Simulation summary

- Y2NiCoO6 (space group P2_1/c): r²SCAN+U ΔHf -2.56 eV per atom
- CrCo7 (space group P-6m2): DFT-r2SCAN ΔHf 0.11 eV per atom
- PbClI (space group P4/nmm): r²SCAN-L (remark: doubtful: it includes the strain energy of another functional's geometry) ΔHf -1.13 eV per atom
- Sr4MgAs8O24I2 (space group P-3): r²SCAN+rVV10 ΔHf -1.95 eV per atom
- BiSc6Se3S2 (space group C2/m): DFT-r2SCAN ΔHf -1.70 eV per atom
- Ca2Nb2O7 (space group Pna21): DFT-r2SCAN ΔHf -3.16 eV per atom [experiment: Ca2Nb2O7 (P21): formation enthalpy = -3346 kJ/mol, or -3.153 eV/atom (298.15 K)]
- Cs2LiAlF6 (space group P-3m1): r²SCAN+D3(BJ) ΔHf -3.49 eV per atom
- Pd2S (space group Imma): r²SCAN+rVV10 ΔHf -0.27 eV per atom
- PbGe2Si2 (space group Imm2): r²SCAN-L ΔHf 0.22 eV per atom
- Np2AsN2 (space group P-3m1): DFT-r2SCAN ΔHf -1.47 eV per atom
- In2(O2)F6 (space group Fmmm): r²SCAN+rVV10 ΔHf -2.20 eV per atom
- Al2Te2BrCl (space group Cm): r²SCAN+rVV10 ΔHf -0.97 eV per atom